When monoclinic Tl₃La₂UTe₆ (thallium lanthanum uranium telluride) (C2/m) is calculated with HSE06, the computed energy band gap is 1.4 eV. We ran HSE06 on tetragonal ordered InAs₀.₂₅Sb₀.₇₅ (I-42m) and found that its computed energy band gap is 0.3 eV. When trigonal InGeO₃ (P-31m) is calculated with HSE06, the computed energy band gap is 2.7 eV. When rhombohedral YTa₆Cl₁₈ (yttrium tantalum chloride) (R-3) is calculated with HSE06, the computed energy band gap is 0.6 eV. When tetragonal Be₇Cd₈SnGe₁₆P₃₂ (I-4) is calculated with HSEsol, the computed energy band gap is 0.0 eV. We ran PBEsol+SOC on tetragonal Ti-Nb-Zn compound TiNbZn₂ (P4/mmm) (+1% uniaxial deformation along [100]) and found that its computed energy band gap is 0.0 eV. When the (11-20) surface of ZnSe (R3m) (9.9 Å film) is calculated with HSEsol, the computed energy band gap is 2.8 eV. In experiments on bulk ZnSe (cubic, F-43m), the band gap is 2.8 eV. We ran HSE06 on monoclinic Ac₂MgZrTe₆ (actinium magnesium zirconium telluride) (P2₁/c) and found that its computed energy band gap is 1.2 eV. When a (100) slab of tetragonal ZrSnO₄ (zirconium tin oxide) (I-4m2) (7.9 Å thin film) is calculated with HSE06, the computed energy band gap is 4.4 eV. When triclinic Gd₇Cu₁₆ZnO₃₂ (gadolinium copper zinc oxide) (P1) is calculated with HSE06, the computed energy band gap is 1.5 eV. When merenskyite (palladium ditelluride) is calculated with r2SCAN+SOC, the computed energy band gap is 0.0 eV. In the lab, PdTe2 (P-3m1) shows a band gap of 0 eV (a metal, no gap). When trigonal Bi₄As₂Se₃ (P-3m1) is calculated with HSE06, the computed energy band gap is 0.0 eV. We ran PBEsol on trigonal TiV₂SiC₄ (P3m1) and found that its computed energy band gap is 0.0 eV. When Ba7SnBi2O2 (I4/mmm) is calculated with r2SCAN+rVV10, the computed energy band gap is 0.1 eV. When chalcopyrite silver indium telluride (biaxially strained by -0.5% in the (100) plane) is calculated with HSE06, the computed energy band gap is 1.0 eV. As measured, unstrained AgInTe2 (chalcopyrite, I-42d) has a band gap of 0.96 eV. We ran r2SCAN+rVV10 on orthorhombic RbPbGaTe₃ (rubidium lead gallium telluride) (Cmcm) and found that its computed energy band gap is 0.3 eV. When tetragonal Ca₇Cu₈ZnO₁₆ (calcium copper zinc oxide) (P-4m2) is calculated with HSE06, the computed energy band gap is 2.6 eV. When Ir2PtAl3 (P4/mmm) is calculated with HSE12, the computed energy band gap is 0.0 eV. We ran r2SCAN+rVV10 on cubic Na-Ba-Cd-Bi compound NaBaCdBi (F-43m) and found that its computed energy band gap is 0.5 eV. We ran HSE06 on tetragonal aluminium vanadate (I-4) and found that its computed energy band gap is 5.0 eV. We ran HSE06 on monoclinic CaIn₂F₈ (calcium indium fluoride) (C2/m) and found that its computed energy band gap is 6.0 eV. When trigonal ordered In₀.₅Al₀.₅As₀.₂₅P₀.₇₅ (P3m1) is calculated with rev-vdW-DF2, the computed energy band gap is 0.8 eV. We ran PBEsol on rhombohedral Na₂TaBiSe₆ (sodium tantalum bismuth selenide) (R-3) and found that its computed energy band gap is 0.0 eV. We ran PBEsol on rock salt ytterbium monoselenide and found that its computed energy band gap is 0.0 eV. Experiment gives it a band gap of 1.45 eV (upper end of a quoted experimental range).